Calculated properties

Compound, Symmetry, Case, Functional, Remark, Result, experiment
YRh4B4, P4_2/nmc, -, r²SCAN, -, lattice constant a 5.309 Å; lattice constant c 7.416 Å, "a = 5.31, c = 7.402 Å (single crystal, 293 K, single-crystal X-ray diffraction)"
CeRhAs, Pnma, -, r²SCAN, -, shear modulus 31.9 GPa; Young's modulus 86.8 GPa; Poisson ratio 0.36; density 8.69 g/cm³; hydrostatic bulk modulus 93.6 GPa; universal anisotropy index 0.97, "bulk modulus 70 GPa (250 K, synchrotron powder XRD in a diamond anvil cell to 2.5 GPa)"
Nb4Rh(0001) surface, R-3m, 13.8-Å-thick slab, rev-vdW-DF2, -, work function 4.0 eV, -
La2BiInO7, Imma, holes, HSE06 + spin-orbit coupling, -, highest power factor over relaxation time (300 K) 6.0 ×10¹⁰ W/(m K² s); highest power factor over relaxation time (600 K) 14 ×10¹⁰ W/(m K² s); highest power factor over relaxation time (900 K) 18 ×10¹⁰ W/(m K² s), -
Mg2SnS3O, Cm, +1.8% shear strain between [001] and [010], GGA-PBEsol, -, lowest optical phonon at the zone centre (negative if imaginary) 73.41 cm⁻¹, -
RhRuTaO6, P4_2nm, -, r²SCAN, -, Neel temperature 71 K; mean field temperature 106 K; Curie Weiss temperature -155 K; magnon bandwidth 35 meV; fastest magnon speed 16 km/s, -
Pb3Sn2SeTe4, I4mm, -, r²SCAN, -, volume 33 Å³/atom, -
VFeB4, P6/mmm, -, r²SCAN, -, plasma frequency 1.71 eV; rms Fermi velocity 2.51 ×10⁵ m/s; resistivity times mean free path 47.1 ×10⁻¹⁶ Ω m²; lowest plasma frequency 1.03 eV; highest plasma frequency 1.96 eV; resistivity times mean free path along best axis 36.8 ×10⁻¹⁶ Ω m², -
Ca2CeO4, Pbam, -, r2SCAN shifted to the HSE06 gap, -, refractive index at 589 nm (along a) 1.97; refractive index at 589 nm (along b) 2.02; refractive index at 589 nm (along c) 2.01, -
MgAl2S4, Pnma, interstitial S, r2SCAN with HSE06 band edges, -, zero phonon line (hole capture at charge -2) 2.66 eV; relaxation energy (hole capture at charge -2) 0.85 eV; mean phonon energy (hole capture at charge -2) 36 meV; lower bound on the Huang Rhys factor (hole capture at charge -2) 23.3; classical barrier to nonradiative capture (hole capture at charge -2) 0.97 eV; emission peak if radiative (hole capture at charge -2) 1.81 eV, -
MgLa2GeO6, R-3, under 20 GPa, r²SCAN, -, calculated smallest direct gap 4.942 eV, -
TlAg3HfTe4, P-43m, -, r2SCAN+rVV10, -, energy above hull 118 meV/atom; cohesive energy 3.50 eV/atom; density 6.53 g/cm³; formation energy with spin-orbit coupling -0.309 eV/atom, -
Sn3Se2Cl2, C2/m, -, r2SCAN+rVV10, -, hole mass (at 34° from the normal to the ab plane) 0.11 m_e; hole mass (along b) 1.0 m_e; hole mass (at 14° from [10−1]) 1.7 m_e, -
Na2SnCd2Te4, C2/m, -, DFT-LDA, -, calculated smallest direct gap 0.915 eV, -
Ca2AlSbO6, P2_1/c, -, r2SCAN+rVV10, -, shear modulus 108 GPa; Young's modulus 271 GPa, -
LaPt3Ga5, Pnma, -, r²SCAN, -, states at the Fermi level per eV per atom of its element (La 5d) 0.54; states at the Fermi level per eV per atom of its element (La 4f) 0.10; states at the Fermi level per eV per atom of its element (Pt 5d) 0.19; states at the Fermi level per eV per atom of its element (Ga 4s) 0.051; states at the Fermi level per eV per atom of its element (Ga 4p) 0.28, -
Zr3Rh2Cu, Cmmm, -, r²SCAN, -, interband ε2 (0.5 eV) 54; interband ε2 (0.75 eV) 58; interband ε2 (1 eV) 42; interband ε2 (1.25 eV) 32; interband ε2 (1.5 eV) 24; interband ε2 (2 eV) 11, -
"cubic Ag(100) on orthorhombic BeO2H2(011), coincidence cell 3", -, -, r2SCAN+rVV10, this method failed a lab check: work of separation, work of separation 0.465 J/m², -
Rb2AgLaCl6, Fm-3m, on the lattice of Cs2AgLaCl6, HSE06@PBE, -, calculated smallest direct gap 5.576 eV, -
ordered RhAsTe0.75S0.25, Cm, -, GGA-PBEsol, -, elastic Debye temperature 359.6 K, -
YScIn2, Fm-3m, -, r²SCAN, -, interband ε2 (3 eV) 13; interband ε2 (5 eV) 7.8, -
chalcopyrite copper gallium sulfide, I-42d, "rhenium atom occupying a gallium lattice site (Re_Ga), on 1 of 8 sublattice sites", HSE, doubtful: it includes the strain energy of another functional's geometry, substitution energy 3.3 eV, -
Ba2Cu(PO4)2, C2/m, at T = 300 K, r²SCAN, -, lattice thermal conductivity (a) 2.9 W/(m K); lattice thermal conductivity (b) 3.2 W/(m K); lattice thermal conductivity (c) 2.5 W/(m K), -
Sc2Ir5Ge, Pbam, -, r²SCAN, -, field gradient Vzz (Sc) -1.00 ×10²¹ V/m²; field gradient's asymmetry (Sc) 0.19; quadrupole coupling size (Sc) 5.32 MHz; highest NQR line (Sc) 1.13 MHz; field gradient Vzz (Ge) -7.41 ×10²¹ V/m²; field gradient's asymmetry (Ge) 0.43, -
amorphous SnTe (atomic ratio Sn:Te = 11:89), -, -, r2SCAN+rVV10, a learned potential made the glass, density 5.93 g/cm³, -
stannite CZTS, -, -, "r2SCAN, harmonic", -, top of the phonon spectrum by r2SCAN 358 cm⁻¹; lowest phonon among the waves that double the cell (negative if imaginary) by r2SCAN 58 cm⁻¹; ratio of the lowest phonon gap's upper edge to its lower (1 if there is no gap) by r2SCAN 1.43; root-mean-square displacement of Sn along one axis at 0 K by r2SCAN 0.0379 Å; mean frequency of Sn's vibrations by r2SCAN 141 cm⁻¹; mean force constant of Sn by r2SCAN 206 N/m, -
CeMo2Si2C, P4/mmm, -, r²SCAN, -, states at the Fermi level per eV per atom of its element (Ce 5d) 0.26; states at the Fermi level per eV per atom of its element (Ce 4f) 1.01; states at the Fermi level per eV per atom of its element (Mo 4d) 0.57; states at the Fermi level per eV per atom of its element (Si 3p) 0.12; states at the Fermi level per eV per atom of its element (C 2p) 0.11, -
W3HfSe4Te4, Pmm2, -, HSE, doubtful: it includes the strain energy of another functional's geometry, energy of formation -0.5 eV/atom, -
Nb2In, Cmcm, -, r²SCAN, -, volume 19 Å³/atom, -
CaNi3, R-3m, -, GGA-PBEsol, -, energy of formation -0.1 eV/atom, -
Mg2HgS3, Fdd2, "lithium atom occupying a mercury lattice site (Li_Hg), under the most favorable growth conditions for the defect", r2SCAN with HSE06 band edges, -, formation energy with Fermi level in mid gap 0.36 eV, -
Pd4Pt4Sb, I4/mmm, -, r²SCAN, -, resistivity times mean free path along worst axis 9.89 ×10⁻¹⁶ Ω m², -